formula  symmetry  system  experimental value  functional  result
tetragonal TlHg2LiO4  I-42m  -  -  DFT (PBEsol)  enthalpy of formation -0.71 eV/atom
P-6m2 TaN(11-20) on Pca21 HfO2(210)  -  -  -  r²SCAN+rVV10  shortest interatomic distance across the interface 1.98 Å; interface dipole potential 1.55 eV
Ra2EuUO6  P21/c  -  -  r2SCAN meta-GGA  5f orbital population per U atom (occupied states) 2.3; 2p orbital population per O atom (occupied states) 4.9; oxygen 2p band centre (filled states only, Fermi level at zero) -3.63 eV
ZnTe(110) [F-43m]/PbTi3O7(100) [P21/m]  -  -  -  r²SCAN+rVV10  work of separation W_sep 0.27 J/m2; shortest interatomic distance across the interface 1.99 Å; interface dipole potential 0.79 eV
orthorhombic IrGe  Pnma  -  volume = 15.37 Å³/atom (diffraction)  r²SCAN-L  volume per atom 16.0 Å³/atom
trigonal VScNaBr6  P-31c  -  -  r²SCAN+U+rVV10  energy above hull (E_hull) 14 meV per atom; ρ 3.96 g cm⁻³
cubic SnRb2Br6  -  -  -  PBE+D3  enthalpy of formation -1.25 eV/atom
trigonal CaTlRbCl6  P312  -  -  r²SCAN+rVV10  energy above hull (E_hull) 27 meV per atom; cohesive energy 3.35 eV/atom; ρ 3.12 g cm⁻³; energy of formation including the spin-orbit interaction -1.863 eV/atom
double perovskite TaNdSr2O6  -  -  -  r2SCAN meta-GGA  conduction-band effective mass 0.82 m_e
monoclinic InNiBa  P21/m  -  -  r²SCAN+rVV10  avg. Bader charge (Ba) 1.02 e; avg. Bader charge (Ni) -0.59 e; avg. Bader charge (In) -0.44 e
monoclinic Sn3HgPb2Se6  C2/m  -  -  DFT (PBEsol)  wavenumber of the lowest-lying optical phonon at the Brillouin zone centre (negative if imaginary) 17.08 cm⁻¹
trigonal Ta6CN  P-31c  -  -  r2SCAN meta-GGA  enthalpy of formation -0.55 eV/atom
tetragonal Sn2Ca3  P4/mbm  -  -  r2SCAN meta-GGA  avg. Bader charge (Ca) 1.28 e; avg. Bader charge (Sn) -1.91 e
orthorhombic Al7Au2Y3  Cmmm  -  -  r2SCAN meta-GGA  wavelength at the reflectance minimum 630 nm; reflectivity at the dip 50 %
monoclinic InPd4Ni  C2/m  -  -  r2SCAN meta-GGA  logarithmic volume derivative of the magnetic moment 1.86; bulk modulus B 162 GPa
tetragonal Zn4HfMg3  I4/mmm  -  -  r2SCAN meta-GGA  ħω_p 4.62 eV; Fermi velocity v_F (rms) 6.50 ×10⁵ m/s; ρ·λ 16.5 ×10⁻¹⁶ Ω m²; minimum plasma frequency 4.57 eV; ħω_p (max) 4.72 eV; figure of merit ρλ along the optimal transport axis 16.0 ×10⁻¹⁶ Ω m²
hexagonal SnCuPr  P63/mmc  hole transport  -  HSE06 hybrid DFT  thermoelectric power at 300 K and a carrier density of 1e+18 cm⁻³ -7 μV K⁻¹; thermoelectric power at 300 K and a carrier density of 1e+19 cm⁻³ -7 μV K⁻¹; thermoelectric power at 300 K and a carrier density of 1e+20 cm⁻³ -7 μV K⁻¹; thermoelectric power at 300 K and a carrier density of 1e+21 cm⁻³ -5 μV K⁻¹
orthorhombic Au7Cu2Pd3  Fmmm  -  -  r2SCAN meta-GGA  DOS at the Fermi level 0.29 per eV per atom
tetragonal Al3Co2Fe  I4/mmm  I4/mmm-ordered, unlike-pair fraction 56%  -  r2SCAN meta-GGA  density of states within about 0.4 eV of the Fermi energy 0.537 states/eV per atom; ΔE vs. P4/mmm order -9.334 meV per atom
SrBi3Ru4O14  C2  -  -  r2SCAN meta-GGA  net spin moment 0.03 μB/atom
C13H13N5S  P-1  -  -  r²SCAN+rVV10 shifted to the HSE06 gap  long-wavelength index of refraction 1.83; electronic dielectric constant 3.33; real part of the complex refractive index at 589 nm 1.89; Δn(λ → ∞) 0.478; birefringence at a wavelength of 589 nm 0.547; Abbe number V_d 16
monoclinic Al3Pd2Ca2  C2/m  -  -  r2SCAN meta-GGA  ε_2 at 3 eV excluding the intraband (Drude) term 7.5; ε_2 at 5 eV excluding the intraband (Drude) term 5.2
triclinic V2OF4  P-1  neutral interstitial O, calculated in a cell of 28 atoms  -  r²SCAN+D3(BJ)  cell spin magnetic moment 14 Bohr magnetons; maximum local spin moment 1.681 Bohr magnetons
tetragonal Cu4LaP3  P4/nmm  -  -  r2SCAN meta-GGA  real part ε_1 of the complex permittivity for 633 nm light 15; imaginary part of the dielectric function at 633 nm 18